Calculated properties

## Sr2SiS4 [P21/m]
r2SCAN+rVV10 results
V/N: 24 Å³/atom

## boron nitride [F-43m]
r²SCAN results
V/N: 6 Å³/atom
experiment: volume 5.91 Å³/atom (diffraction)

## Sc6Ag5Sn [Immm]
r²SCAN results
V/N: 20 Å³/atom

## zinc-blende indium antimonide, under uniaxial strain of +2% in the [110] direction
LAK results
V/N: 38 Å³/atom
experiment: unstrained InSb (F-43m): volume 34.12 Å³/atom (diffraction)

## Cu2Ga4Te7 [C2]
HSE results
V/N: 29 Å³/atom

## FeGa4 [P4/mmm]
PET-OMat-S (machine-learned potential) results
V/N: 17 Å³/atom

## TmScCr4Si4 [P4/mmm]
r²SCAN results
V/N: 16 Å³/atom

## FePdAgAu [P4mm]
r²SCAN results
V/N: 16 Å³/atom